crystal & space group & case & experiment & theory & volume per atom [Å³/atom] \\
\hline
SrLaRu2O6 & I4/mmm & - & - & r2SCAN & 12.4 \\
Sc2Rh6P & Fm-3m & - & - & r2SCAN & 15.2 \\
MgZnO2 & P3m1 & - & - & PET-OMat-S (machine-learned potential) & 12.3 \\
AuCrSeS & R3m & - & - & r2SCAN+rVV10 & 20.4 \\
Li2CuP2 & I-4m2 & - & - & r2SCAN & 14.4 \\
ScIrSb & F-43m & - & - & r2SCAN & 20.9 \\
CaF2 (calcium difluoride) & Fm-3m & - & volume = 13.59 Å³/atom (diffraction) & PBE & 14.0 \\
Y2Cu2Cd & P4/mbm & - & - & r2SCAN & 21.0 \\
Mn3ScO5H & P-3m1 & - & - & r2SCAN+rVV10 & 11.6 \\
Pt2CuAl & P4/mmm & - & - & PET-OMAD-S (machine-learned potential) & 13.6 \\
Li3Mo6N8 & R-3m & - & - & PBEsol & 10.2 \\
rutile-type iridium(IV) oxide & - & -0.75% biaxial strain in the (100) plane & unstrained IrO2 (P42/mnm): volume = 10.68 Å³/atom (diffraction) & PBEsol & 10.5 \\